compound & space group & case & functional & result & expt. \\
\hline
GaAl$_{2}$BN$_{4}$ & I-42m & - & DFT (PBEsol) & lowest optical phonon at the zone centre (negative if imaginary) 263.2 cm⁻¹; mean electronic relative permittivity 5.238; long-wavelength refractive index (mean over directions) 2.289; birefringence (extraordinary less ordinary index) -0.051 & - \\
hexagonal InGaO$_{3}$ & P6$_{3}$/mmc & - & PBE+D3(BJ) & lowest optical phonon at the zone centre (negative if imaginary) 80.56 cm⁻¹ & - \\
TaCoNiAl & P4mm & - & SevenNet-0 (machine-learned potential) & lowest optical phonon at the zone centre (negative if imaginary) 107.0 cm⁻¹ & - \\
zincblende zinc monoxide & - & +4.5% biaxial strain in the (111) plane & DFT (PBEsol) & lowest optical phonon at the zone centre (negative if imaginary) 333.6 cm⁻¹; mean lattice thermal conductivity at 300 K 37.73 W/(m K); lattice thermal conductivity across the c axis at 300 K 38.73 W/(m K); lattice thermal conductivity along the c axis at 300 K 35.73 W/(m K); mean lattice thermal conductivity at 300 K with a single isotope of each element 40.20 W/(m K) & unstrained ZnO (P63mc): thermal conductivity 54 W/(m K) (300 K, handbook value), thermal conductivity 54 W/(m K) (single crystal, along c, 300 K); unstrained ZnO (wurtzite, P63mc): thermal conductivity 60 W/(m K) (in the basal plane) \\
FeSe (iron monoselenide) & - & nanosheet & PET-OMat-S (machine-learned potential) & lowest optical phonon at the zone centre (negative if imaginary) 129.8 cm⁻¹ & - \\
TiVC$_{2}$ & P4/mmm & - & PET-OMat-S (machine-learned potential) & lowest optical phonon at the zone centre (negative if imaginary) 291.9 cm⁻¹ & - \\
hcp strontium & - & - & AM05 & lowest optical phonon at the zone centre (negative if imaginary) 45.15 cm⁻¹ & - \\
Ru$_{2}$Ge$_{3}$ & I4/mmm & - & MACE-MPA-0 (machine-learned potential) & lowest optical phonon at the zone centre (negative if imaginary) 64.78 cm⁻¹ & - \\